## C3H5NS2 (space group P-1), at 3 GPa
HSE06+D3 results
volume: 10 Å³ per atom
measured: C3H5NS2 (P-1) at ambient pressure: volume 11.34 Å³/atom (120 K, diffraction)

## RbCdYF6 (space group P312)
HSE06 results
volume: 21 Å³ per atom

## NbGeO4 (space group I-4)
r2SCAN+D3(BJ)-ATM results
volume: 21 Å³ per atom

## Y2Zn2Al3 (space group Cmcm)
r2SCAN results
volume: 20 Å³ per atom

## GeF4 (space group I-43m)
HSE06+D3 results
remark: doubtful: two programs disagree under rev-vdW-DF2
volume: 16 Å³ per atom
measured: volume 16.50 Å³/atom (diffraction)

## ordered In0.5Al0.5S (space group C2/c)
r2SCAN results
volume: 25 Å³ per atom

## Y5Mo2O12 (space group C2/m), -1.5% uniaxial strain along [100]
PBEsol results
volume: 13 Å³ per atom
measured: unstrained Y5Mo2O12 (C2/m): volume 13.10 Å³/atom (diffraction)

## Zr2ZnSb3 (space group P-4m2)
r2SCAN results
volume: 23 Å³ per atom